Task: estimate the DFT (r2SCAN) result for CoRu4Ir (#38).
Answer: elastic constant C11 619 GPa, elastic constant C12 174 GPa, elastic constant C13 182 GPa, elastic constant C22 567 GPa, elastic constant C23 194 GPa and elastic constant C33 554 GPa

Task: estimate the r2SCAN+rVV10 with HSE06 band edges result for Be on Al's site in AlICl6 (P21) (in equilibrium with the phases into which the crystal would decompose) (remark: further charges may be stable).
Answer: formation energy (charge 0, Fermi level at VBM) 0.18 eV and formation energy (charge -1, Fermi level at VBM) 1.93 eV

Q: What does DFT (r2SCAN) give for BaIr2O6 (#11) (remark: the magnetic order is undecided)?
A: The largest atomic magnetic moment is 0.32 μ_B, the J_s is 0.00 T and the absolute value of the spin polarization at E_F is 0.00 %.

Task: estimate the DFT (r2SCAN) result for Cu5Au (#8).
Answer: elastic constant C11 219 GPa, elastic constant C12 127 GPa, elastic constant C13 124 GPa, elastic constant C22 221 GPa, elastic constant C23 145 GPa and elastic constant C33 193 GPa

Q: What does hybrid DFT (HSE06) give for a chlorine substitutional on oxygen (Cl_O) in Ag2Zr(SeO3)2F2 (#64) (site 8f at 0 0.24 0.92)?
A: The donor level (+/0) above E_v is 1.40 eV, the donor level (+/0) below E_c is 2.35 eV, the acceptor level (0/-) above E_v is 2.14 eV and the acceptor level (0/-) below E_c is 1.61 eV.

Task: estimate the DFT (r2SCAN) result for Pt2Zn (#139).
Answer: imaginary part of the interband dielectric function at 3 eV 11 and imaginary part of the interband dielectric function at 5 eV 6.1

Task: estimate the DFT (LDA) result for α-As (+4.5% uniaxial strain along [11-20], other dimensions held).
Answer: calculated energy gap 0.00 eV
In the lab, unstrained As (amorphous) shows a band gap of 1.18 eV (300 K).

Q: What does r2SCAN+rVV10 with HSE06 band edges give for a selenium vacancy defect (v_Se) in Y2Se3 (#70) (site 16e at 0.37 0.12 0.12) (remark: further charges may be stable)?
A: The luminescence band width at room temperature for capture of a hole by the defect with charge +1 is 0.46 eV.

Task: estimate the r2SCAN+U result for CrTi6O12 (#2).
Answer: formation energy relative to the convex hull 18 meV/atom and ρ 4.60 g/cm3

Q: What does DFT (r2SCAN) give for Li4Ba3P4 (#71)?
A: The electron effective mass m_n* (density of states) is 1.6 mₑ, the effective density of states in the conduction band at room temperature is 5.2e+19 cm^-3, the spacing of the two lowest CBs is 0.62 eV, the m_h is 0.53 mₑ, the density-of-states mass m_d* for holes is 1.3 mₑ and the effective density of states for holes at room temperature is 3.6e+19 cm^-3.

Task: estimate the DFT (r2SCAN) result for Ca2ScPt7As3 (I-4m2).
Answer: DOS at E_F with SOC 0.31 per eV per atom

Q: What does DFT (r2SCAN) give for CoIn6Sn2 (#189)?
A: The occupation n_3d per Co atom is 8.0, the occupied Co 3d band centre relative to E_F is -1.42 eV, the occupation n_5s per In atom is 1.2, the occupied In 5s band centre relative to E_F is -5.08 eV, the occupation n_5p per In atom is 1.8 and the occupied In 5p band centre relative to E_F is -3.84 eV.

Q: What does DFT (r2SCAN) give for Cu2GeO3 (Cc)?
A: The electric field gradient V_zz at Ge is -8.31 ×10²¹ V/m², the η_Q(Ge) is 0.69, the Ge NQCC (absolute value) is 39.4 MHz and the highest Ge NQR frequency is 6.30 MHz.

Task: estimate the DFT (r2SCAN) result for Y4MgZn2Ga (#166).
Answer: occupation n_4p per Ga atom 2.7 and occupied Ga 4p band centre relative to E_F -1.68 eV

Task: estimate the r2SCAN+rVV10 result for Cs3RbCr3GeBr6Cl6 (#166).
Answer: ρ 4.15 g/cm3, E_hull (compound itself excluded from the hull) 90 meV/atom and E_coh per atom 3.33 eV atom⁻¹

Q: What does DFT (r2SCAN) give for HfZrAu4 (P4/mmm)?
A: The calculated energy gap is 0.00 eV.

Q: What does DFT (r2SCAN) give for a (100) slab of monoclinic BaBiO3 (#12)?
A: The E_surf is 0.51 J m⁻².

Q: What does r2SCAN+rVV10 with HSE06 band edges give for 1L-MoSTe/1L-PtSeTe (remark: this method failed a lab check: barrier for holes)?
A: The ΔE_v (PtSeTe relative to MoSTe) is 0.00505 eV.

Q: What does hybrid DFT (HSE06) give for CuInF6 (#148)?
A: The calculated energy gap is 4.02 eV.

Q: What does DFT (PBEsol) give for a tin substitutional on indium (Sn_In) in PdCu4In (#216) (1 in 4)?
A: The ΔE_sub is 0.07 eV.

Q: What does r2SCAN+rVV10 give for Cs2InBi (#110)?
A: The calculated energy gap is 0.61 eV.

Q: What does WC give for HfTaSi (#189) (on the lattice of HfMoSi)?
A: The calculated energy gap is 0.00 eV.

Task: estimate the DFT (r2SCAN) result for Co2NiPt (I-4m2).
Answer: bare conduction-electron plasma energy E_p 6.41 eV, minimum principal-axis bare plasma energy ħω_p,min 6.22 eV, −ε_1/ε_2 at 633 nm 0.35, percentage of solar radiation absorbed by an opaque slab 29 %, daylight transmittance of a 10 nm film 16 % and spectral width of the indefinite-permittivity range 0.00 eV

Task: estimate the r2SCAN+rVV10 with HSE06 band edges result for Pmmn Ag3Sn(001) deposited on P-3m1 Sm2O2S(01-11) (remark: this method failed a lab check: a barrier's change between two metals on one substrate; 4f levels left out).
Answer: n-type SBH 1.49 eV and p-type SBH 2.45 eV

Q: What does DFT (LDA) give for Zr3Se4Te2 (#12)?
A: The DOS near E_F (about ±0.2 eV) is 0.145 states/eV per atom.

Task: estimate the HISS result for Ag2CoAl3 (#123) (on the lattice of Ir2CoAl3).
Answer: lowest ω_opt(Γ) (< 0 if imaginary) 102.3 1/cm

Task: estimate the DFT (r2SCAN) result for LaPaPt2Ge2 (#164).
Answer: electric field gradient V_zz at La -0.69 ×10²¹ V/m², η_Q(La) 0.00, La NQCC (absolute value) 3.43 MHz, highest La NQR frequency 0.736 MHz and η_Q(Ge) 0.00

Task: estimate the DFT (r2SCAN) result for Na2AlNiO4 (#10) (remark: not the ground state).
Answer: max. atomic spin moment m_s 0.911 μ_B

Task: estimate the r2SCAN+rVV10 result for a-Te48Ge22Sb20Se10 (remark: a learned potential made the glass).
Answer: mass density 5.494 g/cm3, elastic modulus (E) 21.658 GPa, CN_avg 2.720, mean bond distance 2.732 Å and E_form -0.009 eV atom⁻¹

Q: What does DFT (PBEsol) give for K2TlCl3 (#71) (+1.5% biaxial strain in the (100) plane)?
A: The strain energy per atom is 1.417 meV/atom and the mean in-plane normal stress in the tension-positive convention is 0.480 GPa.

Task: estimate the r2SCAN with the coupling to phonons result for Dy3CS2 (C2/m) (spin-orbit: if heavy).
Answer: Sommerfeld coefficient γ (r2SCAN, SOC-corrected where applicable) 4.71 mJ/(mol K²)

Task: estimate the r2SCAN+rVV10 result for ε-GaTe (remark: without LO-TO splitting).
Answer: highest phonon wavenumber at q = 0 (without LO–TO splitting) 287 1/cm
As measured, GaTe (monoclinic layered, C2/m) has a highest zone-centre phonon of 280 cm⁻¹ (300 K, Raman spectroscopy).